Calculated properties

According to PW91, antifluorite Mg<sub>2</sub>Si (under uniaxial strain of +3% in the [001] direction, other dimensions fixed) has a strain energy per atom of 6.758 meV atom⁻¹ and a longitudinal stress in uniaxial tension (+) or compression (−) of 3.307 GPa. At the GGA-PBEsol level, BaAg5 (P6/mmm) shows a ΔH<sub>f</sub> of 0.0 eV per atom. At the r²SCAN level, trigonal Pb<sub>2</sub>CdTe<sub>3</sub> (lead cadmium telluride) (P-3m1) shows a ΔH<sub>f</sub> of -0.5 eV per atom. At the r2SCAN+U+rVV10 level, tetragonal Rb<sub>2</sub>NiCoCl<sub>6</sub> (rubidium nickel cobalt chloride) (P4/mmm) shows a V/N of 23 Å^3/atom. According to r2SCAN+rVV10, rhombohedral KYTe<sub>2</sub> (potassium yttrium telluride) (R-3m) has a hole effective mass in the heaviest direction of 2.28 m₀, a splitting between the top two valence bands at the VBM of 0.00 eV, a minimum energy separation to the next conduction band for states near the CBM of 1.85 eV and a smallest separation ΔE<sub>min</sub> to the next band for near-edge hole states of 0.00 eV. According to GGA-PBEsol, AlB2-type NbB2 (P6/mmm) (+1% uniaxial strain along [11-20]) has a softest optical mode frequency at q = 0 (negative if unstable) of 423.1 cm^-1, an electron-phonon coupling constant λ of 0.697 and an electron mean free path at room temperature of 7.740 nm. Measurements on unstrained NbB2 (P6/mmm) find an electron–phonon coupling constant of 0.36 (polycrystal, by McMillan's formula, McMillan formula from calorimetric Tc and Debye temperature). At the r²SCAN level, orthorhombic intermetallic YCuAl<sub>2</sub> (Cmcm) shows a V/N of 18 Å^3/atom. At the GGA-PBEsol level, cubic intermetallic TaTiRh<sub>6</sub> (Fm-3m) shows a density of 12.57 g cm⁻³, a ⟨d<sub>NN</sub>⟩ of 2.704 Å, a unit-cell edge length a of 7.648 Å, an average distance from Ti to its 12 nearest neighbors of 2.704 Å and an average distance from Ta to its 12 nearest neighbors of 2.704 Å.